Calculated properties

- cadmium ferrite (CdFe2O4): r²SCAN+U (remark: without LO-TO splitting) highest-frequency Γ mode without LO–TO splitting 664 1/cm [measured: highest zone-centre phonon = 644 cm⁻¹ (powder, Raman)]
- CaLa2Ta2N6 in I4/mmm: r2SCAN meta-GGA (remark: without LO-TO splitting) highest-frequency Γ mode without LO–TO splitting 776 1/cm
- Nb3Al3Si2C4 in P-3m1: HSE06 hybrid DFT (remark: without LO-TO splitting) highest-frequency Γ mode without LO–TO splitting 730 1/cm
- BaCu2Se4 in I41/a: MACE-MPA-0 (machine-learned potential) (remark: without LO-TO splitting) highest-frequency Γ mode without LO–TO splitting 238 1/cm